Sr2YTaO6 (space group P21/c)
functional: r²SCAN with HSE06 band edges
remark: only lower bounds
p-type Fermi-level pinning energy relative to the valence band maximum: 1.56 eV

Y2Mo4O15 (space group #14)
functional: r²SCAN
Y root mean square displacement (1D RMSD) at 0 K: 0.037 Å
Mo root mean square displacement (1D RMSD) at 0 K: 0.037 Å
O root mean square displacement (1D RMSD) at 0 K: 0.067 Å

monoclinic HfO2(10-1) grown on SiO2(100) (P4_12_12)
functional: r²SCAN+rVV10 with HSE06 band edges
valence band offset of HfO2 with respect to SiO2: 0.198 eV
conduction band offset of HfO2 with respect to SiO2: -1.69 eV

ordered SnTe0.25S0.75 (space group #6)
functional: r²SCAN with spin–orbit coupling
remark: The undoped crystal's own electrons and holes change the coefficient by 10 μV/K or more up to 10¹⁸ per cm³ at 600 K and up to 10¹⁹ at 900 K, and the second set's often at heavier doping and lower temperature too. Those values hang on the gap, and on giving electrons and holes the same relaxation time. r2SCAN usually makes a gap too narrow. HSE06 gives these bands a gap of 0.66 eV
undoped Seebeck coefficient at 300 K in the density-of-states scattering model: 116 μV/K
undoped Seebeck coefficient at 600 K in the density-of-states scattering model: 244 μV/K
undoped Seebeck coefficient at 900 K in the density-of-states scattering model: 223 μV/K

(CH6N3)(C3H2O5N5)·H2O (space group #2)
functional: the RPA on formation and cohesion (on r²SCAN's orbitals)
RPA atomization energy per atom: 3.98 eV per atom
RPA formation energy: -0.25 eV per atom

tetragonal BiOI (space group P4/nmm)
functional: r²SCAN+rVV10
K/G: 1.63
longitudinal elastic wave velocity (v_l): 2.89 km/s
speed of sound (transverse waves): 1.68 km/s
average speed of sound: 1.86 km/s
Debye temperature: 191 K
lower limit of lattice thermal conductivity: 0.41 W/m-K
measured: Debye temperature = 146 K (single crystal, calorimetric, relaxation calorimetry)

ilmenite-type CaSnO3(0001)/cubic NaCl(100) stack
functional: r²SCAN+rVV10
ideal work of separation: 0.49 J m⁻²
shortest interatomic distance across the interface: 2.29 Å
interface dipole potential step ΔV: -1.92 eV

Ca2MnCrO6 (space group #2)
functional: r²SCAN+U
distance to the convex hull: 35 meV atom⁻¹
crystallographic density D_x: 4.52 g/cm³

Bi2MnS4 (space group #12), at 300 K
functional: r²SCAN
wavenumber below which vibrational modes carry 50% of the heat current: 33 cm^-1
wavenumber below which vibrational modes carry 90% of the heat current: 138 cm^-1

SrSc2Pd9 (space group #166)
functional: r²SCAN
interband ε_2 at 0.5 eV: 58
interband ε_2 at 0.75 eV: 42
interband ε_2 at 1 eV: 43
interband ε_2 at 1.25 eV: 38
interband ε_2 at 1.5 eV: 34
interband ε_2 at 2 eV: 19

SnO (space group #31)
functional: r²SCAN+rVV10
single-crystal elastic constant C11: 113 GPa
single-crystal elastic constant C12: 2.5 GPa
single-crystal elastic constant C13: 16.7 GPa
single-crystal elastic constant C22: 34.1 GPa
single-crystal elastic constant C23: 12.1 GPa
single-crystal elastic constant C33: 18.3 GPa

fcc ScH2
functional: the relaxation of a second structure type (r²SCAN)
calculated E_g^KS(rutile phase) − E_g^KS(initial phase): 0.00 eV
volume change on transformation to the rutile structure: 16.0 %

LaPt4Ga2Al (space group #166)
functional: r²SCAN
interband ε_2 at 3 eV: 8.2
interband ε_2 at 5 eV: 7.7

Ga0.9Ti0.1O1.13N0.28 deposited on GaAs
functional: r²SCAN with hybrid band edges
remark: a learned potential made the glass; this method failed its lab check
conduction-edge offset (Ga0.9Ti0.1O1.13N0.28 relative to GaAs): 0.167 eV
valence-edge offset (hole barrier): 2.562 eV

Ca4AuSn3 (space group #123)
functional: r²SCAN
reflectivity for light of wavelength 450 nm: 39 %
reflectivity for light of wavelength 550 nm: 61 %
reflectivity for light of wavelength 633 nm: 69 %
reflectivity for light of wavelength 650 nm: 71 %

amorphous Zr57Al27Y16 oxynitride with 10% N
functional: r²SCAN+rVV10
remark: a learned potential made the glass
κ_min (Cahill-Pohl, 300 K): 1.1 W/m-K
high-T Cahill-Watson-Pohl minimum thermal conductivity: 1.4 W/m-K
longitudinal sound velocity: 6.30 km/s
transverse speed of sound: 3.31 km/s

NaMgAlH6 (space group P42nm)
functional: r²SCAN
absolute value of eQV_zz/h at the magnesium nucleus: 1.99 MHz
highest-frequency Mg NQR line: 0.597 MHz
principal component of the electric field gradient at the aluminum site: 0.38 ×10²¹ V/m²
electric field gradient asymmetry η at the aluminum nucleus: 0.36
absolute value of eQV_zz/h at the aluminum nucleus: 1.34 MHz
highest-frequency Al NQR line: 0.392 MHz

Ba2CaPd4Ge3 (space group #115)
functional: r²SCAN
single-crystal elastic constant C11: 109 GPa
single-crystal elastic constant C12: 46.0 GPa
single-crystal elastic constant C13: 59.2 GPa
single-crystal elastic constant C33: 95.3 GPa
single-crystal elastic constant C44: 24.1 GPa
single-crystal elastic constant C66: 21.6 GPa

C18H10N2O (space group #2)
functional: r²SCAN+rVV10
mean Bader charge on carbon atoms: 0.16 e
mean Bader charge on hydrogen atoms: 0.08 e
mean Bader charge on oxygen atoms: -1.18 e
mean Bader charge on nitrogen atoms: -1.28 e

BeGeAs2 (space group I-42d), (110) surface, ending in As over BeGe
functional: r²SCAN
vertical relaxation of surface arsenic (negative towards the centre of the slab): 0.08 Å

Chevrel-phase Mo3Te4(11-20)/tetragonal CuAl2(101) stack
functional: r²SCAN+rVV10
ideal work of separation: 0.76 J m⁻²
shortest interatomic distance across the interface: 2.48 Å
contact potential: 0.52 eV

Y3ZnGa2 (space group #164)
functional: r²SCAN
(ρλ)_max (worst transport axis): 24.4 ×10⁻¹⁶ Ω m²

GaSiO3 (space group #162)
functional: Boltzmann equation in r²SCAN
relative coherence contribution to the lattice thermal conductivity at 300 K (BTE, r2SCAN): 1.02 %
κ_L anisotropy (max/min) at 300 K from the r²SCAN phonon BTE: 1.66
minimum over directions of the r2SCAN lattice thermal conductivity (LTC) at 300 K: 29.9 W/m-K
average frequency-normalised phonon linewidth at 300 K (Boltzmann transport, r2SCAN): 0.72 %
directionally averaged lattice thermal conductivity κ_L at 300 K from the r2SCAN phonon BTE: 43.07 W/m-K

LuScO3 (space group P63cm)
functional: HSE06
calculated band gap: 4.7 eV

HfVB3 (space group #63)
functional: r²SCAN
volume-normalized absorption cross section of a small nanosphere in water (400–700 nm): 13 μm²/μm³
volume-normalized absorption cross section of a small nanosphere in water (700–1350 nm): 4.8 μm²/μm³

TaNi14Sn (space group #123)
functional: r²SCAN
principal component of the electric field gradient at the tantalum site: -9.49 ×10²¹ V/m²
electric field gradient asymmetry η at the tantalum nucleus: 0.00
absolute value of eQV_zz/h at the tantalum nucleus: 727 MHz
highest-frequency Ta NQR line: 156 MHz
principal component of the electric field gradient at the tin site: 1.04 ×10²¹ V/m²
electric field gradient asymmetry η at the tin nucleus: 0.00

UFe5Sn (space group #62)
functional: r²SCAN
U local moment: -2.43 μ_B
Sn local moment: -0.05 μ_B

fcc Rh(110)/hexagonal BN(0001) stack
functional: r²SCAN+rVV10
remark: this method failed a lab check: work of separation
ideal work of separation: 0.99 J m⁻²

NaRhS2 (space group #164)
functional: PET-OMat-S (machine-learned potential)
volume: 18 Å³ per atom

YMg2Al9 (space group R-3m)
functional: r²SCAN
unscreened Drude ħω_p: 6.00 eV
minimum principal-axis bare plasma energy ħω_p,min: 5.89 eV
position of the lowest plasmon resonance: 14.49 eV
quasi-static Q_LSPR (−ε_1/ε_2) at 633 nm: 0.69
solar energy absorption of an opaque layer: 21 %
visible light transmittance of a 10 nm film: 11 %

Ba7SrTi8O24 (space group #107), titanium vacancy (V(Ti)), site 8c at 0.25 0.25 0.88
functional: r²SCAN with HSE06 band edges
remark: By its imaginary polar vibration the perfect crystal would distort at 0 K, and these numbers are for the undistorted form
N_unpaired (q = +2): 0.00
N_unpaired (q = +1): 1
N_unpaired (q = 0): 0.00
N_unpaired (q = -4): 0.00

La6ScMg5 (space group Cmmm)
functional: r²SCAN
E_f: -0.1 eV per atom